When B4Se3S3 [P63/m] is calculated with HSE, the calculated least direct gap is 2.62 eV. We ran GGA-PBE on the (110) surface of γ-TiAl [P4/mmm] and found that its surface energy is 1.6 J/m2. We ran r2SCAN+rVV10 on Hg₂BaI₂ [P3̄m1, #164] and found that its volume is 45 Å³/atom. When NbZrSi₂ [R3̄m, #166] is calculated with GGA-PBEsol, the phonon-limited resistivity at 300 K is 53 μΩ cm. We ran the Bethe-Salpeter equation (on r2SCAN's bands) on scheelite lanthanum niobate (gap: HSE06) and found that its binding energy of the lowest singlet exciton by the Bethe-Salpeter equation is 1.115 eV, its height of the first bright exciton above the lowest singlet is 98 meV, its total oscillator strength of the first bright exciton is 0.24 per nm³, its best-polarised oscillator strength of the first bright exciton is 0.7 per nm³ and its height of the lowest singlet exciton above the lowest triplet is 165.0 meV. In experiments on Ag2Se (P212121), the hole mass is 0.54 m_e. We ran a calculation of effective masses (r2SCAN on HSE06's structure, without spin-orbit coupling) on Ag2Se [P4/nmm] and found that its hole mass in the lightest direction is 0.61 mₑ, its hole mass in the heaviest direction is 0.80 mₑ, its holes' distance to the next band at their edge is 0.00 eV, its electrons' least distance to the next band, among the states near their edge is 0.51 eV, its holes' least distance to the next band, among the states near their edge is 0.00 eV and its mean mass of the heavier carrier in r2SCAN is 0.66 mₑ. We ran r2SCAN+rVV10 on Ti₂CaSrO₆ [Cmcm, #63] and found that its net magnetic moment is 0.0 μB/atom. We ran r2SCAN+rVV10 on silver antimony telluride [I4̄2d, #122] and found that its calculated least direct gap is 0.60 eV. When BeCdSSe [R3m, #160] is calculated with PBEsol on HSE06 bands + spin-orbit coupling, the electron mobility at 300 K (mean over directions) is 391.4 cm²/(V s), the electron mobility at 300 K (in the basal plane) is 350.9 cm²/(V s), the electron mobility at 300 K (along c) is 472.4 cm²/(V s), the hole mobility at 300 K (mean over directions) is 63.21 cm²/(V s), the hole mobility at 300 K (in the basal plane) is 75.11 cm²/(V s) and the hole mobility at 300 K (along c) is 39.41 cm²/(V s). We ran r2SCAN+rVV10 on NbBiS₂ [P6̄m2, #187] and found that its volume is 22 Å³/atom. When SnRh₄Mn₂Ge [P4/nmm, #129] is calculated with r²SCAN, the density is 10.19 g/cm³, the cohesive energy is 5.01 eV/atom and the states at Fermi level is 0.30 per eV per atom. When CsPO₂S [P2₁/c, #14] is calculated with r2SCAN+rVV10, the density is 3.40 g/cm³, the energy above competing phases is 17 meV/atom and the cohesive energy is 4.55 eV/atom. We ran r2SCAN+rVV10 on TaKS₃ [Cmc2₁, #36] and found that its density is 3.93 g/cm³ and its cohesive energy is 4.99 eV/atom. When NbScZn₂O₆ [R3, #146] is calculated with r²SCAN, the static dielectric constant is 30. We ran r²SCAN on SiGeC4N8 [P-43m] (remark: doubtful: the cell and its end members may not have kept one structure) and found that its energy of mixing from SiC2N4 and GeC2N4 in the Pn-3m structure is 0.055 meV/atom. We ran r2SCAN+U on MoCrF₆ [Fm3̄m, #225] and found that its density is 3.51 g/cm³ and its energy above competing phases is 34 meV/atom. We ran a learned potential, harmonic, on a structure that the potential relaxed and DFT didn't on Ga₅Ir₃Sc₂ [P4/mbm, #127] (element: Sc) and found that its lowest optical phonon at Γ (negative if imaginary) by a learned potential is -25 cm⁻¹, its highest phonon at Γ without the LO shift by a learned potential is 288 cm⁻¹, its lowest phonon among the waves that double the cell (negative if imaginary) by a learned potential is -48 cm⁻¹, its most imaginary phonon (negative, or 0 if there is none) by a learned potential is -48 cm⁻¹ and its top of the phonon spectrum by a learned potential is 315 cm⁻¹. When bismuth monoselenide [Pnnm, #58] is calculated with a Pourbaix diagram (r2SCAN+rVV10, with tabulated energies of ions and oxides), the largest share of its atoms other than O and H that dissolve or leave as gas at pH 7 from −0.7 to 0.7 V is 50 %, the volume of the solids with oxygen that it turns into where it is least stable at pH 7 from −0.7 to 0.7 V, over its own is 0.0 and the largest driving force to decompose in water at pH 7 from −0.7 to 0.7 V is 0.78 eV per atom. We ran GGA-PBEsol on HfSiC₂ [R3m, #160] (under biaxial strain of +1% in the (0001) plane, other dimensions fixed) and found that its mean distance to the nearest neighbour is 1.975 Å, its shortest distance from Si to its first shell of neighbours is 1.894 Å and its longest distance from Si to its first shell of neighbours is 2.003 Å. We ran HSE06+D3 on RbLiO [P4/nmm] and found that its calculated least direct gap is 4.51 eV, its density is 4.35 g/cm³ and its energy above competing phases is 8 meV/atom. When Zn₂SSe [P3m1, #156] is calculated with HSE06@PBE, the calculated smallest direct gap is 2.644 eV. Experiment gives Cs2SnBr6 (Fm-3m) a = 10.8 Å. We ran r²SCAN on vacancy-ordered double perovskite cesium hexabromostannate and found that its density is 4.336 g/cm³, its mean distance to the nearest neighbour is 2.909 Å, its lattice constant a is 10.98 Å and its mean distance from the Sn site to its 6 nearest neighbours is 2.630 Å. When HfBr₂Cl₂ [P2/c, #13] is calculated with r2SCAN+rVV10 (remark: without LO-TO splitting), the highest zone-center phonon frequency is 300 cm-1. We ran r²SCAN on GdNiC2 [Amm2] and found that its density is 8.02 g/cm³, its energy above competing phases is -79 meV/atom, its cohesive energy is 6.36 eV/atom and its states at Fermi level is 0.25 per eV per atom.